Simulation summary

According to r2SCAN, Ba5Ru2O10 [P63/mmc] has a modulus of rigidity (G) of 36.7 GPa, a modulus of elasticity in tension of 96.7 GPa, a Poisson's ratio σ of 0.32, a density of 6.31 g cm⁻³, a K of 83.9 GPa and a universal anisotropy index A^U of 0.71.
At the r²SCAN+U level, Sr₂BiVO₆ [#36] shows a modulus of rigidity (G) of 26 GPa and a modulus of elasticity in tension of 68 GPa.
At the r2SCAN level, Y2NbRuSi2 [P-4m2] shows a modulus of rigidity (G) of 49.1 GPa, a modulus of elasticity in tension of 128 GPa, a Poisson's ratio σ of 0.31, a density of 6.01 g cm⁻³, a K of 109 GPa and a universal anisotropy index A^U of 0.70.
At the r2SCAN level, SrGaAsO [#186] shows a modulus of rigidity (G) of 38.4 GPa, a modulus of elasticity in tension of 96.4 GPa, a Poisson's ratio σ of 0.25, a density of 4.97 g cm⁻³, a K of 64.1 GPa and a universal anisotropy index A^U of 0.11.
According to r2SCAN, CaLa₆Mg₅ [#65] has a modulus of rigidity (G) of 18.1 GPa, a modulus of elasticity in tension of 45.6 GPa, a Poisson's ratio σ of 0.26, a density of 4.21 g cm⁻³, a K of 31.6 GPa and a universal anisotropy index A^U of 3.5.
According to r²SCAN+rVV10, Cs₆InAs₃ [#11] has a modulus of rigidity (G) of 9.8 GPa, a modulus of elasticity in tension of 24.8 GPa, a Poisson's ratio σ of 0.26, a density of 4.84 g cm⁻³, a K of 17.5 GPa and a universal anisotropy index A^U of 0.32.
At the r2SCAN level, HfZr₂Zn₂ [#127] shows a modulus of rigidity (G) of 47.2 GPa, a modulus of elasticity in tension of 124 GPa, a Poisson's ratio σ of 0.31, a density of 8.36 g cm⁻³, a K of 111 GPa and a universal anisotropy index A^U of 0.28.
At the r2SCAN level, NiPd4 [R-3m] shows a modulus of rigidity (G) of 68.3 GPa, a modulus of elasticity in tension of 182 GPa, a Poisson's ratio σ of 0.33, a density of 11.3 g cm⁻³, a K of 183 GPa and a universal anisotropy index A^U of 0.85.
According to r2SCAN, MgZr₂TiC [#123] has a modulus of rigidity (G) of 89.0 GPa, a modulus of elasticity in tension of 216 GPa, a Poisson's ratio σ of 0.21, a density of 4.91 g cm⁻³, a K of 126 GPa and a universal anisotropy index A^U of 0.14.
According to r2SCAN, Y₂RhAl₈ [#123] has a modulus of rigidity (G) of 72.4 GPa, a modulus of elasticity in tension of 173 GPa, a Poisson's ratio σ of 0.19, a density of 4.08 g cm⁻³, a K of 93.4 GPa and a universal anisotropy index A^U of 0.03.
According to r2SCAN, NdNi2Si2 [I4/mmm] has a modulus of rigidity (G) of 75 GPa and a modulus of elasticity in tension of 191 GPa.
According to r²SCAN+rVV10, Ba2Pt [P-3m1] has a modulus of rigidity (G) of 6.2 GPa, a modulus of elasticity in tension of 16.5 GPa, a Poisson's ratio σ of 0.33, a density of 5.83 g cm⁻³, a K of 15.1 GPa and a universal anisotropy index A^U of 4.5.
At the r2SCAN level, Ca₂Rh₃Pt [#166] shows a modulus of rigidity (G) of 63.8 GPa, a modulus of elasticity in tension of 166 GPa, a Poisson's ratio σ of 0.30, a density of 9.08 g cm⁻³, a K of 141 GPa and a universal anisotropy index A^U of 0.28.
At the r2SCAN level, Fe₂Ni [#63] shows a modulus of rigidity (G) of 66.1 GPa, a modulus of elasticity in tension of 177 GPa, a Poisson's ratio σ of 0.34, a density of 8.15 g cm⁻³, a K of 184 GPa and a universal anisotropy index A^U of 2.8. Experiment gives Fe2Ni (alloy, Fm-3m) a bulk modulus of 101.6 GPa (298 K, adiabatic).
According to r2SCAN, V₃ZnC [#63] has a modulus of rigidity (G) of 92.2 GPa, a modulus of elasticity in tension of 236 GPa, a Poisson's ratio σ of 0.28, a density of 6.41 g cm⁻³, a K of 180 GPa and a universal anisotropy index A^U of 0.36.
At the r²SCAN+U level, Co₂As₂O₅ [#2] shows a modulus of rigidity (G) of 27.5 GPa, a modulus of elasticity in tension of 69.2 GPa, a Poisson's ratio σ of 0.26, a density of 4.76 g cm⁻³, a K of 41.6 GPa and a universal anisotropy index A^U of 1.0.